Simulation summary

CuNbN₂ (space group #166) | r2SCAN + spin-orbit coupling (remark: The undoped crystal's own electrons and holes change the coefficient by 10 μV/K or more up to 10¹⁸ per cm³ at 600 K and up to 10¹⁹ at 900 K, and the second set's often at heavier doping and lower temperature too. Those values hang on the gap, and on giving electrons and holes the same relaxation time. r2SCAN usually makes a gap too narrow. HSE06 gives these bands a gap of 1.12 eV) | undoped carriers of each sign (300 K) 3e+15 per cm³ | undoped carriers of each sign (600 K) 6.3e+17 per cm³ | undoped carriers of each sign (900 K) 6.5e+18 per cm³
Ca2ScRuO6 (space group P21/c), (10-1) surface, ending in O over O and O, from the bulk band edges | HSE | surface ionization energy 6.43 eV
Ba2YInSe5 (space group Cmc21), on the r2SCAN+rVV10 structure | PBE0 | calculated least direct gap 2.69 eV; vs measured: band gap 2.31 eV (powder, diffuse reflectance)
LaRu4Ge6 (space group I-42m) | r²SCAN | resistivity times mean free path along worst axis 32.8 ×10⁻¹⁶ Ω m²
Ba₃Cu₂Ge₄ (space group #12) | r²SCAN | nearest neighbours (Cu–Ge) 2.43 Å | nearest neighbours (Ba–Cu) 3.47 Å | nearest neighbours (Ba–Ge) 3.49 Å
santite (KB₅O₆(OH)₄·2H₂O) | r2SCAN+rVV10 | electron mass within layers 0.61 m_e | electron density of states mass 0.60 m_e | effective density of conduction states at 300 K 1.2e+19 per cm³ | distance to the next conduction band 0.89 eV | hole mass 11 m_e | hole mass within layers 9.9 m_e
Rb₄NpPu₃S₈ (space group #166) | r2SCAN+rVV10 | energy above hull 0.0 meV/atom | cohesive energy 4.70 eV/atom | density 5.72 g/cm³ | formation energy with spin-orbit coupling -1.921 eV/atom
C₂₀H₁₈ (space group #5) | r2SCAN+rVV10 | hole mass (along b) 1.6 m_e | hole mass (along [101]) 6.3 m_e
AgInSe₂ (101) covered by HgCdTe₂ (100) [zincblende (110)] | r2SCAN+rVV10 with HSE06 band edges | valence offset (film less substrate) 0.459 eV | conduction offset (film less substrate) 0.00846 eV
CaB₂C₆ (space group #42) | AFQMC on cohesion (with the RPA's size correction) | cohesive energy by AFQMC 6.73 eV per atom | share of the cohesive energy that comes from correlation 27 %
junction between GaAs and ZnCdSe (Zn content 75%), strained to GaAs (110) | HSE06 + spin-orbit coupling (remark: this method failed a lab check: barrier for electrons) | electron barrier from the first layer into the second -0.148 eV
ScHfPd2Al4 (space group Amm2) | r²SCAN | nearest neighbours (Pd–Al) 2.50 Å | nearest neighbours (Sc–Pd) 2.73 Å | nearest neighbours (Hf–Pd) 2.74 Å